Computed values

Crystal; Symmetry; Case; measured; Functional; Result
CoGeRuTi; F-43m; -; -; r2SCAN; "4s-projected electron count per Ge site in the occupied bands 1.3; occupied Ge 4s band center relative to the Fermi level -10.28 eV; 4p-projected electron count per Ge site in the occupied bands 3.1; occupied Ge 4p band center relative to the Fermi level -4.65 eV"
Al2Mg5Sr; Immm; (121)-oriented surface; -; r2SCAN; work function Φ 3.7 eV
C17H17NO2S; P21; -; -; r2SCAN+rVV10; formation enthalpy -0.1 eV per atom
CrNaSe2; R-3m; -; -; r2SCAN and HSE06; "centre of the most intense infrared absorption band 238 cm-1; intensity of the strongest infrared line 558 km/mol; sum of infrared (IR) band intensities 832 km/mol; highest polar longitudinal optical phonon frequency 283 cm-1"
stibivanite-2O (O5Sb2V); -; -; -; r2SCAN+U; "size of the Sb NMR quadrupolar coupling C_Q 489 MHz; highest Sb NQR frequency 145 MHz"
K2ZrTe3; P21/c; -; -; r2SCAN+rVV10; "elastic tensor component C11 18.9 GPa; elastic tensor component C12 16.2 GPa; elastic tensor component C13 16.0 GPa; elastic tensor component C22 31.5 GPa; elastic tensor component C23 9.2 GPa; elastic tensor component C33 40.4 GPa"
CrF6Mg; R-3; -; volume 12.29 Å³/atom (diffraction); r2SCAN+U; volume per atom 12 Å3/atom
Ba2Bi2O5; P21/c; interstitial Bi; -; HSE06; "(+3/+1) CTL above the VBM 1.72 eV; (+3/+1) CTL below the CBM 1.28 eV"
Cl6IrMn; C2; -; -; r2SCAN; avg. spin mag. moment per Mn (own + induced) 3.99 Bohr magnetons
Cl7InNa2Sn2; Imm2; -; -; r2SCAN + spin-orbit coupling; "spin splitting of the valence band 9 meV; linear-in-k valence-band spin-splitting parameter 0.38 eV Å; conduction-electron spin splitting 55 meV"
silver(II) chloride; I41/amd; -; -; r2SCAN, for the best-conducting or the mean polarisation; lowest plasmon energy (best-conducting or mean polarization) 2.61 eV
Cl6MgNaSc; P-31c; -; -; r2SCAN+rVV10; "average Na Bader charge 0.89 e; average Mg Bader charge 1.74 e; average Sc Bader charge 2.03 e; average Cl Bader charge -0.78 e"